Calculated properties

| Compound | Symmetry | Case | Functional | Remark | Volume [Å³ per atom] | measured |
|---|---|---|---|---|---|---|
| tetragonal Sc₄ZrCd₅ | P4/mmm | - | HSE06 hybrid DFT | - | 21.9 | - |
| monoclinic KMo₂O₂F₉ | P2/c | - | r2SCAN+rVV10 | - | 13.7 | - |
| Hf2TiN3 | I4/mmm | - | HSE06 hybrid DFT | - | 11.0 | - |
| orthorhombic SrAg₂PuF₈ | Pmmm | - | r2SCAN+U | - | 15.5 | - |
| SrCu9Au4 | I4/mcm | - | r2SCAN meta-GGA | - | 15.4 | - |
| HfPtCu4 | F-43m | - | r2SCAN meta-GGA | - | 13.2 | - |
| VMoRh2 | P4/mmm | - | r2SCAN meta-GGA | - | 13.9 | - |
| WPt12Sn3 | P4/mmm | - | r2SCAN meta-GGA | - | 16.1 | - |
| orthorhombic Mg₃La₂YZn₆In₃ | F222 | - | r2SCAN meta-GGA | - | 22.0 | - |
| tetragonal Ba₂RuPbS₆ | P4/mmm | at 2 GPa | GGA-PBEsol | - | 23.7 | - |
| tetragonal CdCo₃Al₂ | P4/mmm | - | GGA-PBEsol | - | 12.2 | - |
| M-type hexaferrite barium ferrite | - | - | HSE06+D3 | D3 may have made this false | 10.7 | volume = 10.75 Å³/atom (diffraction) |
| monoclinic RbSbCl₂F₂ | P2/c | - | r2SCAN+rVV10 | - | 24.1 | - |
| orthorhombic Ba₂MgAu | Amm2 | - | r2SCAN meta-GGA | - | 38.5 | - |
| SrSc2TiO6 | P-3m1 | - | DFT-LDA | - | 12.4 | - |
| cubic Ru₄ZrGe₃ | Im3̄m | - | r2SCAN+D3(BJ) | - | 14.2 | - |
| tetragonal AgCo₇ | P4/mmm | - | SevenNet-l3i5 (machine-learned potential) | - | 11.8 | - |
| cubic Mg₂O | Fd3̄m | - | r2SCAN meta-GGA | - | 13.4 | - |
| kesterite-type CZGSe | - | - | LAK | - | 23.0 | Cu2ZnGeSe4 (I-42m): volume = 21.73 Å³/atom (diffraction) |
| monoclinic SnGe₇SeTe₇ | Cm | - | PET-OMat-S (machine-learned potential) | - | 28.6 | - |
| carbon dioxide-I | - | - | rVV10 | - | 13.6 | volume = 14.82 Å³/atom (150 K, diffraction) |
| CdI2-type vanadium dichloride | P3̄m1 | - | PBE+U | - | 26.2 | - |
| ThCr2Si2-type BaRu₂As₂ | - | - | GGA-PBEsol | - | 20.7 | - |
| CsNbOBrCl3 | P1 | - | r2SCAN-L | - | 28.0 | - |